With r²SCAN+rVV10, we obtain for P2Te3 (space group P21/c) a r2SCAN-BTE κ_l ∥ a at room temperature of 1.40 W/m-K, a r2SCAN lattice thermal conductivity κ_L in the b direction at room temperature from the phonon Boltzmann equation of 0.64 W/m-K, a c-axis κ_lat at room temperature from first-principles Boltzmann transport (r²SCAN) of 2.69 W/m-K, a thermal-conductivity-weighted median phonon mean free path at room temperature from r2SCAN BTE calculations of 19.1 nm, an isotope-pure κ_ph at room temperature, averaged over directions (BTE, r2SCAN) of 1.59 W/m-K and a Γ_4ph/Γ_total of heat-carrying phonons at room temperature (r2SCAN, BTE) of 10.2 %.

Measurements on Ca1 F2 (Fm-3m) find a thermal conductivity of 10 W/(m K) (295 K). Measurements on Ca1 F2 (cubic, Fm-3m) find a thermal conductivity of 9.71 W/(m K) (single crystal, 309 K). Calculations on Ca1 F2 (space group Pnma) with r2SCAN yield a r2SCAN-BTE κ_l ∥ a at room temperature of 2.86 W/m-K, a r2SCAN lattice thermal conductivity κ_L in the b direction at room temperature from the phonon Boltzmann equation of 2.92 W/m-K, a c-axis κ_lat at room temperature from first-principles Boltzmann transport (r²SCAN) of 2.72 W/m-K, a thermal-conductivity-weighted median phonon mean free path at room temperature from r2SCAN BTE calculations of 4.0 nm, an isotope-pure κ_ph at room temperature, averaged over directions (BTE, r2SCAN) of 2.84 W/m-K and a Γ_4ph/Γ_total of heat-carrying phonons at room temperature (r2SCAN, BTE) of 15.7 %.

Calculations on ordered GaSb₀.₅P₀.₅ (space group I4̄2d) with r2SCAN yield a r2SCAN-BTE κ_l ∥ a at room temperature of 28.50 W/m-K, a r2SCAN lattice thermal conductivity κ_L in the b direction at room temperature from the phonon Boltzmann equation of 28.50 W/m-K, a c-axis κ_lat at room temperature from first-principles Boltzmann transport (r²SCAN) of 25.46 W/m-K, a thermal-conductivity-weighted median phonon mean free path at room temperature from r2SCAN BTE calculations of 295.4 nm, an isotope-pure κ_ph at room temperature, averaged over directions (BTE, r2SCAN) of 28.59 W/m-K and a Γ_4ph/Γ_total of heat-carrying phonons at room temperature (r2SCAN, BTE) of 13.5 %.

With r2SCAN, we obtain for Hf3TiO8 (space group P-1) a r2SCAN-BTE κ_l ∥ a at room temperature of 4.38 W/m-K, a r2SCAN lattice thermal conductivity κ_L in the b direction at room temperature from the phonon Boltzmann equation of 4.44 W/m-K, a c-axis κ_lat at room temperature from first-principles Boltzmann transport (r²SCAN) of 4.81 W/m-K, a thermal-conductivity-weighted median phonon mean free path at room temperature from r2SCAN BTE calculations of 21.6 nm, an isotope-pure κ_ph at room temperature, averaged over directions (BTE, r2SCAN) of 4.55 W/m-K and a Γ_4ph/Γ_total of heat-carrying phonons at room temperature (r2SCAN, BTE) of 9.0 %.

Calculations on As1 Be1 P1 Sn1 (space group Cc) with r2SCAN yield a r2SCAN-BTE κ_l ∥ a at room temperature of 27.39 W/m-K, a r2SCAN lattice thermal conductivity κ_L in the b direction at room temperature from the phonon Boltzmann equation of 28.19 W/m-K, a c-axis κ_lat at room temperature from first-principles Boltzmann transport (r²SCAN) of 26.74 W/m-K, a thermal-conductivity-weighted median phonon mean free path at room temperature from r2SCAN BTE calculations of 462.0 nm, an isotope-pure κ_ph at room temperature, averaged over directions (BTE, r2SCAN) of 29.83 W/m-K and a Γ_4ph/Γ_total of heat-carrying phonons at room temperature (r2SCAN, BTE) of 5.8 %.

Calculations on Au3 Cu1 Si2 Te8 Zn2 (space group P2) with r2SCAN yield a r2SCAN-BTE κ_l ∥ a at room temperature of 0.34 W/m-K, a r2SCAN lattice thermal conductivity κ_L in the b direction at room temperature from the phonon Boltzmann equation of 0.95 W/m-K, a c-axis κ_lat at room temperature from first-principles Boltzmann transport (r²SCAN) of 0.53 W/m-K, a thermal-conductivity-weighted median phonon mean free path at room temperature from r2SCAN BTE calculations of 11.5 nm, an isotope-pure κ_ph at room temperature, averaged over directions (BTE, r2SCAN) of 0.61 W/m-K and a Γ_4ph/Γ_total of heat-carrying phonons at room temperature (r2SCAN, BTE) of 13.3 %.

Calculations on Mn1 O8 Pt3 (space group P2/m) with r2SCAN (remark: without scattering by spins) yield a r2SCAN-BTE κ_l ∥ a at room temperature of 38.78 W/m-K, a r2SCAN lattice thermal conductivity κ_L in the b direction at room temperature from the phonon Boltzmann equation of 58.01 W/m-K, a c-axis κ_lat at room temperature from first-principles Boltzmann transport (r²SCAN) of 40.33 W/m-K, an isotope-pure κ_ph at room temperature, averaged over directions (BTE, r2SCAN) of 46.27 W/m-K and a largest eigenvalue of κ_lat (r2SCAN, phonon BTE, T = 300 K) of 58.01 W/m-K.